Calculated properties

Task: estimate the rev-vdW-DF2 result for an atomically thin sheet of hexagonal GaS (layer count 1).
Answer: energy of cleavage 0.26 J m⁻²

Q: What does DFT (r2SCAN) give for rutile ZnF2?
A: The ρ_calc is 4.96 g/cm3 and the atomisation energy per atom is 3.67 eV/atom.
As measured, it has a density of 4.95 g/cm³ (298 K) and a cohesive energy of 244.8 kcal/mol.

Task: estimate the DFT-PBE result for rock-salt CaO (Fm-3m) (+0.8% uniaxial strain along [111]).
Answer: conduction-band effective mass 0.59 m_0
In experiments on unstrained CaO (phase not stated), the electron mass is 0.5 m_e (700 K, Hall mobility).

Q: What does rVV10 give for an atomically thin sheet of ZrSSe (Cm) (2 ML)?
A: The energy of cleavage is 0.40 J m⁻².

Task: estimate the DFT (r2SCAN) result for Na2KB3O6 (P21/c).
Answer: εs 7.1

Q: What does HSE06@PBE give for HfO2 (P42/nmc)?
A: The theoretical energy band gap is 6.47 eV.
Measurements on HfO2 (P21/c) find a band gap of 5.9 eV.

Q: What does Stillinger-Weber (force field) give for CdTe (at 2 GPa)?
A: The average volume per atom is 32.3 Å³/atom.
As measured, CdTe (F-43m) at ambient pressure has a volume of 34.01 Å³/atom (diffraction).

Task: estimate the DFT (r2SCAN) result for BiMnO3 (Pnma) (remark: the magnetic order is undecided).
Answer: largest site-resolved magnetic moment 3.30 μ_B, μ0M 0.77 T and energy of the lowest non-ferromagnetic order relative to the ferromagnetic state 1 meV per magnetic atom
When BiMnO3 (monoclinic distorted perovskite, C2/c) is measured, the saturation moment per atom is 0.72 μB (ceramic, 5 K, magnetometry). When BiMnO3 (monoclinic perovskite, C2) is measured, the ordered moment is 3.2 μB (for Mn, 20 K, neutron powder diffraction).

Task: estimate the DFT-PBEsol result for VZrN2 (R-3m).
Answer: average volume per atom 10.1 Å³/atom

Q: What does PBE+D3(BJ) give for ordered InTe0.75S0.25 (Pm)?
A: The formation enthalpy is -0.33 eV/atom.

Task: estimate the G0W0@r²SCAN result for ThLa2GeSe3 (Cc) (start: r²SCAN).
Answer: minimum direct G0W0 band gap (r2SCAN starting point) 0.78 eV and r2SCAN-based G0W0 direct–fundamental gap difference 0.14 eV

Task: estimate the r²SCAN+U result for MnNiF4 (I41md).
Answer: ρ_calc 4.32 g/cm3 and formation energy ΔEcp relative to the most competing phases 7 meV per atom

Q: What does DFT-PBE give for Li4Mo3O8 (R3m)?
A: The formation enthalpy is -2.03 eV/atom.

Q: What does DFT (r2SCAN) give for Be7Os2Si2B (R3m)?
A: The phonon-limited resistivity at 300 K along the most conductive direction (r2SCAN) is 65.80 μΩ cm, the resistivity anisotropy ρ_max/ρ_min (r2SCAN) is 1.28, the electrical resistivity due to phonon scattering at 77 K, calculated with Ziman's formula and the r2SCAN functional is 7.85 μΩ cm, the temperature coefficient of resistivity (TCR) due to electron-phonon scattering at 300 K is 0.436 % per K, the τ_Drude (300 K, r2SCAN) is 8.9 fs and the unscreened plasma frequency ωp from the r²SCAN functional is 2.78 eV.

Task: estimate the rev-vdW-DF2 result for Pd3Sc (Pm-3m) (lattice fixed to that of TiPd3).
Answer: density of states within about 0.2 eV of the Fermi energy 0.669 states/eV per atom and avg. Fermi velocity vF 3.750 10⁵ m/s

Q: What does DFT (r2SCAN) give for SrFe2O4 (C2/m)?
A: The formation enthalpy is -2.14 eV/atom.